Task: estimate the r2SCAN+U result for GdCrSO6 in P-31c.
Answer: energy of formation -2.2 eV per atom

Q: What does r²SCAN give for Ba4InReO8 in Cmmm?
A: The energy of formation is -2.5 eV per atom.

Q: What does MACE-MPA-0 (machine-learned potential) give for Ta2NiAl3 in R-3m?
A: The energy of formation is -0.5 eV per atom.

Q: What does PBEsol+D3(BJ) give for the Au-In-Sn compound Au2In5Sn3 in P1 (remark: doubtful: it includes the strain energy of another functional's geometry)?
A: The energy of formation is -0.1 eV per atom.

Task: estimate the r²SCAN result for the Pr-Ir-In compound PrIrIn2 in Cmcm.
Answer: energy of formation -0.7 eV per atom

Task: estimate the r²SCAN result for Ag1 Bi2 Cl1 S3 in P21/m.
Answer: energy of formation -0.5 eV per atom

Task: estimate the r2SCAN+rVV10 result for NiNTe in P21/c.
Answer: energy of formation -0.1 eV per atom

Q: What does r2SCAN+rVV10 give for Ce1 Na3 Sb3 Se8 in R-3m?
A: The energy of formation is -0.9 eV per atom.

Task: estimate the r²SCAN result for K2URuO6 (potassium uranium ruthenium oxide) in Fm-3m.
Answer: energy of formation -2.3 eV per atom

Task: estimate the r²SCAN result for Sn7Ge4Si in P3m1.
Answer: energy of formation 0.1 eV per atom

Q: What does r²SCAN give for LaAlS3 (lanthanum aluminum sulfide) in Pna21?
A: The energy of formation is -1.9 eV per atom.

Task: estimate the r²SCAN result for the Ca-Ni-Ga compound Ca4Ni4Ga in C2/m.
Answer: energy of formation -0.2 eV per atom

Q: What does HSE06+D3(BJ) give for Mo3Se2Te4 in P3m1 (remark: doubtful: it includes the strain energy of another functional's geometry)?
A: The energy of formation is -0.4 eV per atom.

Task: estimate the r2SCAN+rVV10 result for Ag1 H2 P1 Se2 in C2/m.
Answer: energy of formation -0.1 eV per atom

Task: estimate the r2SCAN, corrected for spin-orbit coupling result for trigonal magnesium bismuthide.
Answer: energy of formation -0.3 eV per atom
When it is measured, the formation enthalpy is -36.5 kcal/mol.

Task: estimate the r²SCAN result for alpha-cesium bifluoride in I4/mcm.
Answer: energy of formation -2.4 eV per atom
In the lab, CsHF2 (I4/mcm) shows a formation enthalpy of -923.9 kJ/mol (298.15 K, evaluated thermochemical table).